{"formula": "Pb2TiNbO6", "sg": "P4/mmm", "case": "+1% biaxial strain in the (001) plane", "xc": "r²SCAN", "lowest optical phonon at the zone centre (negative if imaginary) [cm⁻¹]": -53.71}
{"formula": "SrVZnF6", "sg": "P312", "xc": "MACE-MPA-0+D3(BJ) (machine-learned potential)", "lowest optical phonon at the zone centre (negative if imaginary) [cm⁻¹]": 90.67}
{"formula": "Mg2Hg3Se3Te2", "sg": "R3m", "case": "+1.5% biaxial strain parallel to (0001)", "xc": "PET-OMAD-S+D3(BJ) (machine-learned potential)", "lowest optical phonon at the zone centre (negative if imaginary) [cm⁻¹]": 12.95}
{"formula": "AgPS", "sg": "Pnma", "case": "+1.2% biaxial strain parallel to (001)", "xc": "r²SCAN", "lowest optical phonon at the zone centre (negative if imaginary) [cm⁻¹]": 18.50}
{"formula": "LaPtIrP2", "sg": "I-4m2", "xc": "PET-OMAD-S (machine-learned potential)", "remark": "doubtful: it relaxed to a cell whose proportions differ from the given one's by over 8%", "lowest optical phonon at the zone centre (negative if imaginary) [cm⁻¹]": 46.91}
{"formula": "infinite-layer SrCuO2", "sg": "P4/mmm", "xc": "GGA-PBEsol", "lowest optical phonon at the zone centre (negative if imaginary) [cm⁻¹]": 147.5}
{"formula": "alpha-V2O5", "sg": "Pmmn", "case": "+2.25% shear strain between [010] and [100]", "expt.": "unstrained V2O5 (Pmmn): electronic permittivity 4, refractive index 2.42", "xc": "r²SCAN", "lowest optical phonon at the zone centre (negative if imaginary) [cm⁻¹]": 66.67, "mean electronic relative permittivity": 5.011, "long-wavelength refractive index (mean over directions)": 2.238}
{"formula": "Bi2Sb2S3Te3", "sg": "R-3m", "xc": "r2SCAN+D3(BJ)", "lowest optical phonon at the zone centre (negative if imaginary) [cm⁻¹]": 16.18}
{"formula": "CeCuGe", "sg": "P63/mmc", "xc": "r²SCAN", "lowest optical phonon at the zone centre (negative if imaginary) [cm⁻¹]": 61.22}
{"formula": "LiAg3", "sg": "Pm-3m", "xc": "r²SCAN", "lowest optical phonon at the zone centre (negative if imaginary) [cm⁻¹]": 104.5}
{"formula": "YVO4", "sg": "I41/amd", "expt.": "thermal conductivity 7 W/(m K) (single crystal, along a, undoped, approximate literature average), thermal conductivity 8.9 W/(m K) (in the basal plane, 295 K, quasi-one-dimensional flash method), thermal conductivity 9.5 W/(m K) (single crystal, along c, undoped, approximate literature average)", "xc": "GGA-PBEsol", "lowest optical phonon at the zone centre (negative if imaginary) [cm⁻¹]": 87.87, "mean lattice thermal conductivity at 300 K [W/(m K)]": 8.233, "lattice thermal conductivity across the c axis at 300 K [W/(m K)]": 7.202, "lattice thermal conductivity along the c axis at 300 K [W/(m K)]": 10.29, "mean lattice thermal conductivity at 300 K with a single isotope of each element [W/(m K)]": 8.241}
{"formula": "Lu3InC2F4", "sg": "Cm", "xc": "GGA-PBEsol", "lowest optical phonon at the zone centre (negative if imaginary) [cm⁻¹]": 80.00, "mean electronic relative permittivity": 6.427, "long-wavelength refractive index (mean over directions)": 2.535}